According to r2SCAN+rVV10, LiSn<sub>2</sub>Te<sub>3</sub> in No. 71 has a volume of 28.8 Å³ per atom.
At the PET-MAD-S 1.6 (machine-learned potential) level, Y<sub>2</sub>ScInN<sub>4</sub> in No. 65 (5 GPa) shows a volume of 13.1 Å³ per atom.
According to r2SCAN, V12CoAl3 in Pmmm has a volume of 13.3 Å³ per atom.
According to rVV10, hexagonal Mg<sub>3</sub>BN<sub>3</sub> ((0001) plane strained biaxially by -0.75%) has a volume of 12.5 Å³ per atom. As measured, unstrained Mg3BN3 (P63/mmc) has a volume of 12.46 Å³/atom (diffraction).
According to PBEsol, GeSi<sub>5</sub> in No. 44 has a volume of 20.4 Å³ per atom.
According to r2SCAN, Na<sub>2</sub>Cu<sub>2</sub>Zr<sub>3</sub>S<sub>8</sub> in No. 12 has a volume of 20.6 Å³ per atom.
At the r2SCAN level, NiPdZn<sub>6</sub> in No. 123 shows a volume of 13.2 Å³ per atom.
According to r2SCAN, LuOsB<sub>4</sub> in No. 55 has a volume of 9.9 Å³ per atom.
At the r2SCAN level, Ta<sub>2</sub>Sn in No. 139 shows a volume of 19.0 Å³ per atom.
At the r2SCAN level, K<sub>2</sub>TaF<sub>7</sub> in No. 62 shows a volume of 16.0 Å³ per atom. Measurements on K2TaF7 (P21/c) find a volume of 15.84 Å³/atom (diffraction).
According to r2SCAN+U, Tl<sub>6</sub>PuBr<sub>8</sub> in No. 162 has a volume of 36.1 Å³ per atom.
At the r2SCAN level, CaSc2O in P4/nmm shows a volume of 19.4 Å³ per atom.
According to PET-OMat-S (machine-learned potential), Fe2Pt3Ni in C2/m has a volume of 13.1 Å³ per atom.
At the r2SCAN+U level, Ba<sub>4</sub>La<sub>2</sub>Cu<sub>6</sub>O<sub>13</sub> in No. 69 shows a volume of 14.7 Å³ per atom.
At the r2SCAN level, Ni8ZnP2 in P-1 shows a volume of 10.9 Å³ per atom.
At the r2SCAN level, NaLuPo<sub>2</sub> in No. 166 shows a volume of 33.1 Å³ per atom.
According to r2SCAN, KBiO<sub>3</sub> in No. 201 has a volume of 16.9 Å³ per atom.
At the r2SCAN level, kingstonite (Rh<sub>3</sub>S<sub>4</sub>) in No. 12 shows a volume of 16.0 Å³ per atom.
According to HISS, ScSb in No. 194 (starting from the NiAs-type structure) has a volume of 25.8 Å³ per atom. In the lab, ScSb (Fm-3m) shows a volume of 25.05 Å³/atom (diffraction).
At the rVV10 level, V2O5 in P-1 (-1% uniaxial strain along [100]) shows a volume of 13.1 Å³ per atom. When unstrained V2O5 (Pmmn) is measured, the volume is 12.80 Å³/atom (292 K, diffraction).
At the optB88-vdW level, Hf<sub>2</sub>CN<sub>4</sub> in No. 164 shows a volume of 12.4 Å³ per atom.
According to rev-vdW-DF2, ThOSe in No. 129 has a volume of 19.1 Å³ per atom. As measured, it has a volume of 18.88 Å³/atom (100 K, diffraction).
According to r2SCAN, Hf<sub>2</sub>SnO<sub>5</sub> in No. 14 has a volume of 13.9 Å³ per atom.
According to r2SCAN+rVV10, AsP in No. 164 has a volume of 23.5 Å³ per atom.